Computed values

When BaTiF6 (Cmme, No. 67) is calculated with SCAN+rVV10, the mean atomic volume is 14 A^3/atom.
We ran r²SCAN on ZrTi4N (C2/c, No. 15) and found that its mean atomic volume is 16 A^3/atom.
When Hf2NbHgB4 (R-3m) is calculated with r²SCAN, the mean atomic volume is 12 A^3/atom.
We ran r²SCAN on Hf3C2Sb (P63/mmc, No. 194) and found that its mean atomic volume is 16 A^3/atom.
We ran r²SCAN on Cu2AlBSe4 (I-4) and found that its mean atomic volume is 19 A^3/atom.
When CsSrBiBr6 (P312, No. 149) is calculated with GGA-PBEsol, the mean atomic volume is 44 A^3/atom.
When C4H6Cl10Ge4 (P-1) (-0.5% uniaxial strain along [010]) is calculated with HSE06+D3, the mean atomic volume is 21 A^3/atom.
We ran r²SCAN on MgAlO(PO4) (P21/c, No. 14) and found that its mean atomic volume is 12 A^3/atom.
When ordered In0.75Ga0.25As (P-4m2, No. 115) ((110) biaxial strain, ε = +1.5%) is calculated with PET-OMAD-S (machine-learned potential), the mean atomic volume is 27 A^3/atom.
When TiTaSi (I4/mmm) is calculated with HSE06, the mean atomic volume is 16 A^3/atom.
We ran r²SCAN on a random alloy of Nb3Si0.5B1.5 (P4/mbm) and found that its mean atomic volume is 14 A^3/atom.
We ran r²SCAN on La3CoIn (P63/mmc, No. 194) and found that its mean atomic volume is 28 A^3/atom.
We ran r²SCAN on Ca2SnO4 (Pbam) and found that its mean atomic volume is 13 A^3/atom. Experiment gives Ca2SnO4 (Pbam) a volume of 13.02 Å³/atom (diffraction).
We ran PET-MAD-S 1.6 (machine-learned potential) on TaNi5 (F-43m, No. 216) (uniaxial strain ∥ [111]: +1.2%) and found that its mean atomic volume is 12 A^3/atom.
We ran r2SCAN+rVV10 on RaB2O4 (Pnnm, No. 58) and found that its mean atomic volume is 12 A^3/atom.
We ran r²SCAN on In2GeTe3 (Immm) and found that its mean atomic volume is 29 A^3/atom.
We ran r²SCAN on SrCoF6 (R-3m, No. 166) and found that its mean atomic volume is 13 A^3/atom.
We ran optPBE-vdW on tetrataenite (NiFe) (uniaxial strain ∥ [100]: -3%) and found that its mean atomic volume is 11 A^3/atom. Experimentally, unstrained NiFe (P4/mmm) has a volume of 11.49 Å³/atom (diffraction).
We ran HSE06 on SrSn3O4 (P-62c, No. 190) and found that its mean atomic volume is 18 A^3/atom.
When CaMgGe (P-62m, No. 189) (uniaxial strain ∥ [0001]: +2.4%) is calculated with PET-OMat-S (machine-learned potential), the mean atomic volume is 24 A^3/atom.
We ran r²SCAN on CrNi2Al3 (P4/mmm, No. 123) ((001) biaxial strain, ε = -1%) (remark: not the ground state) and found that its mean atomic volume is 12 A^3/atom.
We ran r²SCAN on Pb2SnSe2Te (P-3m1, No. 164) ((10-10) biaxial strain, ε = +3%) and found that its mean atomic volume is 31 A^3/atom.
We ran r2SCAN+D3(BJ)-ATM on ZrSn2S3Se3 (P3m1, No. 156) ((0001) biaxial strain, ε = -0.5%) and found that its mean atomic volume is 25 A^3/atom.
We ran MACE-MPA-0 (machine-learned potential) on BaPb2O3 (C2/c, No. 15) and found that its mean atomic volume is 23 A^3/atom.
We ran r2SCAN+rVV10 on Sn3O4 (C2/m, No. 12) and found that its mean atomic volume is 16 A^3/atom.
We ran LDA on BaCaZn2Ag2 (P-3m1) and found that its mean atomic volume is 23 A^3/atom.
When CaLaNiCu (Amm2, No. 38) is calculated with PET-OMAD-S (machine-learned potential) (remark: doubtful: it relaxed to a cell whose proportions differ from the given one's by over 8%), the mean atomic volume is 22 A^3/atom.
We ran optB88-vdW on ordered Cs2PbCl2I0.5Br1.5 (Amm2, No. 38) and found that its mean atomic volume is 40 A^3/atom.
When vacancy-ordered double perovskite Cs2TeCl6 (Fm-3m, No. 225) is calculated with r²SCAN, the mean atomic volume is 33 A^3/atom. Experiment gives it a volume of 31.65 Å³/atom (diffraction).
When Sr2MgPd4P3 (P-4m2) is calculated with r²SCAN, the mean atomic volume is 19 A^3/atom.
When NaSeO4 (P-1, No. 2) is calculated with HISS, the mean atomic volume is 14 A^3/atom.
When Mo3Zn (Pm-3n) is calculated with GGA-PBEsol, the mean atomic volume is 15 A^3/atom.